Computed values

## Ba2GeS4 in No. 62
r²SCAN results
net magnetic moment: 0.00 μB/atom

## Ni3GaP3 in No. 139
r2SCAN+rVV10 results
net magnetic moment: 0.00 μB/atom

## MgMn4Be10As10 in C2/m
MS2 results
net magnetic moment: 0.00 μB/atom

## Co2Cr3O12 in No. 60
r2SCAN+U results
net magnetic moment: 0.00 μB/atom

## CoS2O6F2 in No. 147, sheet, 1 layer
r²SCAN results
net magnetic moment: 0.27 μB/atom

## Hf2Co2Ir2InGa in No. 115
r²SCAN results
net magnetic moment: 0.00 μB/atom

## Ni4Pt4Cu in No. 139
SOGGA results
net magnetic moment: 0.43 μB/atom

## CoRh5 in No. 123
r²SCAN results
net magnetic moment: 0.00 μB/atom

## ZnMn2Te4 in No. 227
r2SCAN+rVV10 results
net magnetic moment: 1.14 μB/atom

## RaCrF6 in R-3m
HSE results
net magnetic moment: 0.25 μB/atom

## NaNpO2(AsO4) in No. 2
r2SCAN+U results
net magnetic moment: 0.11 μB/atom

## Co3Mn in No. 187
r2SCAN+rVV10 results
net magnetic moment: 2.19 μB/atom
experimental value: Co0.75Mn0.25 (alloy, Fm-3m): saturation moment per atom 0.5 μB (magnetisation)